First-principles data

r2SCAN+rVV10 gives In₃GaBi₂ in Pmc2₁, No. 26 a zz component of the Ga electric-field-gradient tensor in its principal axis system of -0.80 ×10²¹ V/m², a η of the EFG at Ga of 0.88, a Ga quadrupolar coupling constant CQ (absolute value) of 3.32 MHz and a highest-frequency Ga NQR line of 1.86 MHz.

r2SCAN predicts that K2NaCrH6 in Fm-3m has a magnetic moment per atom of 0.30 μ_B/atom.

r2SCAN predicts that CaMg3Rh2 in P6/mmm has a width of the energy range where the principal components of Re ε differ in sign of 0.00 eV and a mean imaginary dielectric constant ε₂ due to interband transitions at wavelengths of 800 to 2500 nm of 29.

r2SCAN gives a (101̄1) slab of Hf₂PtAl₃ in R3̄m, No. 166 (Hf-terminated, with Al beneath) a work function Φ of 3.84 eV.

r2SCAN predicts that Rb3Y(IO3)6 in P-1 has an average partial charge on rubidium by Bader partitioning of 0.89 e, an average partial charge on yttrium by Bader partitioning of 2.33 e, an average partial charge on iodine by Bader partitioning of 2.70 e and an average partial charge on oxygen by Bader partitioning of -1.18 e.

r2SCAN gives LaCu4Al6 in P-6m2 a plasma frequency ωp of 4.34 eV, a r.m.s. Fermi speed of 6.82 ×10⁵ m/s, a product of resistivity and mean free path of 19.2 ×10⁻¹⁶ Ω m², a lowest free-carrier plasma energy of 3.71 eV, a largest principal value of ωp of 5.38 eV and a ρ0λ along the best axis of 13.3 ×10⁻¹⁶ Ω m².

r2SCAN predicts that calcium diantimonide in P2₁/m, No. 11 has an energy below which phonons contribute half of the electrical resistivity at 77 K of 6.6 meV.

r2SCAN+rVV10 with HSE06 band edges gives N incorporated on the S sublattice (N_S) in Mg₂Cd₃TeS₄ in I4̄m2, No. 119 (4f (0, 0.5, 0.64), growth limit minimizing the defect's ΔHf) (remark: further charges may be stable) a defect formation energy E^f for a mid-gap Fermi level of 2.14 eV.

r2SCAN+rVV10 predicts that RhTe₆Br₃ in R3̄c, No. 167 has an average Bader volume of Rh of 17.6 Å³, an average Bader volume of Te of 30.8 Å³ and an average Bader volume of Br of 35.5 Å³.

r2SCAN gives largely disordered PtY on an a-HfO₂ substrate (remark: a learned potential made the glass) a Φm of the separated electrode of 3.084 eV and a work of separation with slabs frozen at the interface geometry of 3.883 J m-2.

HSE06 predicts that TlSrMn₂Br₈ in P3̄, No. 147 has a maximum absolute local magnetic moment on Mn (atomic-sphere integration) of 4.28 μ_B.

r2SCAN with HSE06 band edges gives a vacancy on the N sublattice (V_N) in Mg₂InPN₄ in Pmn2₁, No. 31 (4b site (0.21, 0.82, 0.1)) a triple donor level (+3/+2) above Ev of 0.43 eV, a triple donor level (+3/+2) below Ec of 2.79 eV, a double donor level (+2/+1) above Ev of 0.54 eV, a double donor level (+2/+1) below Ec of 2.68 eV, a donor level (+1/0) above Ev of 2.39 eV and a donor ionization energy (+1/0) of 0.83 eV.

mBEEF gives MoPt₄ in I4/m, No. 87 (biaxially strained by +1% in the (001) plane) an average volume per atom of 14.7 Å³ per atom.

self-consistent phonons (a learned potential corrected by r2SCAN, on DFT's structure as the potential relaxed it when warm) predicts that CsCl-type YAu (temperature: 300) has a lowest static mode wavenumber in the superlattice at 300 K from SCPH using an r2SCAN-corrected machine-learned force field of 28 cm-1, a static-limit frequency of the lowest-lying mode that doubles the unit cell, from SCPH at 300 K with a machine-learned potential corrected to the r2SCAN level of 28 cm-1, a static frequency of the lowest-lying zone-centre optic mode at 300 K by SCPH with an interatomic potential corrected to the r2SCAN level of 99 cm-1, a degree of anharmonicity at 300 K with zero-point vibrations included (SCPH, ML potential corrected to r2SCAN) of 0.32, a mean atomic volume at 300 K by SCPH with an r²SCAN-corrected machine-learned force field of 23.31 Å³ per atom and a vibrational free energy at 300 K from SCPH with an r2SCAN-corrected potential of -75.7 meV atom⁻¹. Experimentally, it has a volume of 22.54 Å³/atom (diffraction).

HSE06 gives Pb incorporated on the In sublattice (Pb_In) in RaIn₂P₂ in P6₃/mmc, No. 194 (1 of 12 replaced) (remark: doubtful) a total magnetization of the cell of 0.500 μ_B and a highest spin moment of any atom of 0.059 μ_B.

r2SCAN+U gives Rb6MnInO6 in P21 (temperature: 300) a Γ_4ph/Γ_total of heat-carrying phonons at 300 K (r2SCAN+U, BTE) of 14.9 % and a MFP above which phonons contribute half of κL at 300 K from the Boltzmann transport equation with r²SCAN+U of 10.8 nm.

r2SCAN+U+rVV10 predicts that NaTi₂Cl₇ in P2₁/m, No. 11 has a zz component of the Na electric-field-gradient tensor in its principal axis system of -0.27 ×10²¹ V/m², a η of the EFG at Na of 0.72, a Na quadrupolar coupling constant CQ (absolute value) of 0.672 MHz, a highest-frequency Na NQR line of 0.364 MHz, a zz component of the Ti electric-field-gradient tensor in its principal axis system of 5.90 ×10²¹ V/m² and a η of the EFG at Ti of 0.04.

r2SCAN predicts that SrZnIn₃ in Cmcm, No. 63 has a Sr 4d projected DOS at the Fermi level (states/eV per Sr atom) of 0.27, a Zn 3d projected DOS at the Fermi level (states/eV per Zn atom) of 0.006, an In 5s projected DOS at the Fermi level (states/eV per In atom) of 0.054 and an In 5p projected DOS at the Fermi level (states/eV per In atom) of 0.25.

HSE06 gives NaCl-type barium sulphide a calculated minimum vertical gap between the valence and conduction bands of 3.25 eV. Experiment gives BaS (Fm-3m) a smallest direct gap of 3.94 eV (NaCl structure, 2 K, at X).

r2SCAN gives Nb₂Fe in P4₂/mnm, No. 136 an average volume per atom of 16.0 Å³ per atom.

r2SCAN predicts that CuMnS₂ in P4̄m2, No. 115 has a free-carrier plasma energy without interband screening of 3.69 eV, a smallest eigenvalue of the unscreened plasma frequency tensor of 3.47 eV, a ħω of the lowest plasmon of 1.64 eV, a width of the transparent window on the high-energy side of the plasmon of 0.71 eV, a solar-weighted absorptance of an optically thick sample of 57 % and a visible light transmittance of a 10 nm film of 87 %.

r2SCAN gives SrAg₁₀Al₂ in Fmmm, No. 69 a minimum silver–aluminum bond distance d_min of 2.70 Å, a dNN(Ag–Ag) of 2.71 Å and a minimum strontium–silver bond distance d_min of 3.33 Å.

rSCAN gives Nb₂W₂MoC₅ in P3m1, No. 156 a density of states within about 0.2 eV of the Fermi energy of 0.408 states/eV per atom.

r2SCAN+U shifted to the HSE06 gap predicts that Rb3TiF6 in P-1 has a direct absorption onset at α = 1 μm⁻¹ of 8.11 eV, a calculated blueshift of the absorption onset from the bandgap of 4.77 eV, a direct absorption onset at α = 10 μm⁻¹ of 8.33 eV, a direct absorption coefficient at 589 nm of 0.00 per μm and an ideal PCE at 0.5 μm absorber thickness (direct transitions only) of 0.1 %.